Computed values

amorphous Ge24Se50Te26 was studied in r2SCAN meta-GGA (remark: a learned potential made the glass), where its ε(0) equals 11.4.
W6AgRh17 [C2] was studied in optB86b-vdW, where its density of states within about 0.4 eV of the Fermi energy equals 0.726 states/eV per atom.
Within GFN1-xTB (tight binding), PbGe8Si3 [#156] (at a pressure of 4 GPa) is found to have a calculated bandgap energy of 0.00 eV.
MgNbRuIr [F-43m] was studied in r2SCAN meta-GGA, where its incompressibility equals 221 GPa.
Within r2SCAN meta-GGA, Ag3SiF7 [#8] is found to have an incompressibility of 42 GPa.
Within r2SCAN meta-GGA, Ge2O3F2 [P-1] is found to have a mean force-constant self-term for Ge of 449 N/m, a mean force-constant self-term for O of 311 N/m and a mean force-constant self-term for F of 146 N/m.
Within r2SCAN meta-GGA, Ta2WCu [P4/mmm] is found to have an electronic density of states at the Fermi level N(EF) of 0.93 per eV per atom.
AgCuZrSe3 (silver copper zirconium selenide) [#11] was studied in r2SCAN meta-GGA, where its electron density-of-states effective mass equals 0.93 m_e, its effective density of states for electrons at T = 300 K equals 2.3e+19 cm^-3, its energy difference between the first and second conduction bands equals 0.18 eV, its effective mass of holes equals 0.46 m_e, its valence-band density-of-states effective mass equals 0.88 m_e and its valence-band effective DOS at 300 K equals 2.1e+19 cm^-3.
RbZn4As3 (rubidium zinc arsenide) [#166] was studied in r2SCAN meta-GGA, where its effective mass of conduction electrons within the a–b plane equals 0.078 m_e and its electron m* (∥ c) equals 0.77 m_e.
Sr3Hg2 [P4/mbm] (pH: 7) was studied in a Pourbaix diagram (r2SCAN, with tabulated energies of ions and oxides), where its ΔG_pbx (pH 7, 1.23 V) equals 4.52 eV/atom, its fraction of non-O, non-H atoms dissolved or released as gas at pH 7 and 1.23 V equals 100 % and its volume ratio of oxygen-containing solid products to the parent phase at pH 7 and 1.23 V equals 0.0.
Within r2SCAN meta-GGA, the (100) surface plane of YRh4Si2 (yttrium rhodium silicide) [#62] (terminated by Rh over Y) is found to have a WF of 3.49 eV.
Within r2SCAN+rVV10, the 119Sn nuclear gamma resonance (NGR) spectrum of C4H16Br6N2Sn [#58] is found to have a Sn isomer shift relative to CaSnO3 or SnO2 of 1.02 mm/s, an electric quadrupole splitting at the tin nucleus of 0.02 mm/s, a Vzz(Sn) of -0.24 ×10²¹ V/m² and an EFG asymmetry parameter η at the Sn site of 0.35.
Ba3V2O8 [R-3m] (+2% biaxial strain in the (0001) plane, other dimensions held) was studied in evGW@r2SCAN, where its calculated bandgap energy equals 7.19 eV. In experiments on unstrained Ba3V2O8 (R-3m), the band gap is 3.57 eV (powder, UV-vis diffuse reflectance).
Rb3U3ZrS8 (rubidium uranium zirconium sulfide) [#166] was studied in r2SCAN+rVV10, where its average volume per atom equals 28.7 Å³ per atom.
V5Cu intermetallic [#65] was studied in MACE-MPA-0 (machine-learned potential), where its formation energy from the elements equals 0.08 eV/atom.
CaMg2Au4 [I4/mmm] was studied in r2SCAN meta-GGA, where its bulk resistivity times mean free path along the axis where the product is largest equals 19.0 ×10⁻¹⁶ Ω m².
Within r2SCAN meta-GGA, Cd2ZrF8 (cadmium zirconium fluoride) [#121] is found to have an energy above the hull (EAH) of 15 meV per atom, an atomisation energy per atom of 4.55 eV/atom and a theoretical density of 5.26 g/cm^3.
Zr substituting for Lu (Zr_Lu) in LaLuO3 (lanthanum lutetium oxide) [#62] was studied in r2SCAN with HSE06 band edges (remark: further charges may be stable), where its number of unpaired spins in charge state +1 equals 0.00, its number of unpaired spins in charge state 0 equals 1 and its number of unpaired spins in charge state -2 equals 1.
Ca4YSe5 (calcium yttrium selenide) [#87] was studied in r2SCAN+rVV10, where its hyperbolic bandwidth equals 0.00 eV and its average interband contribution to Im(ε) in the 800–2500 nm range equals 1.2.
Within HSE06 hybrid DFT, AgFe2I2Br6 [P-1] is found to have a calculated bandgap energy of 1.10 eV.
Within r2SCAN meta-GGA, Pu2RuAg intermetallic [#123] is found to have a calculated bandgap energy of 0.00 eV.
MoRhIr2 intermetallic [#40] was studied in r2SCAN meta-GGA, where its 44 component of the elastic stiffness tensor in Voigt notation equals 197 GPa, its 55 component of the elastic stiffness tensor in Voigt notation equals 154 GPa and its 66 component of the elastic stiffness tensor in Voigt notation equals 160 GPa.
Within r2SCAN with HSE06 band edges, the O self-interstitial (O_i) in zinc blende ZnO (optimal growth conditions for forming the defect) (remark: further charges may be stable) is found to have a ΔEf(q = 0) with the Fermi energy at the VBM of 3.25 eV, a ΔEf(q = -1) with the Fermi energy at the VBM of 5.81 eV and a ΔEf(q = -2) with the Fermi energy at the VBM of 8.58 eV.
amorphous 34.9In2O3–23.8Ga2O3–41.3ZrO2 (mol%) was studied in r2SCAN+rVV10 (remark: a learned potential made the glass), where its mass per unit volume equals 5.96 g/cm^3.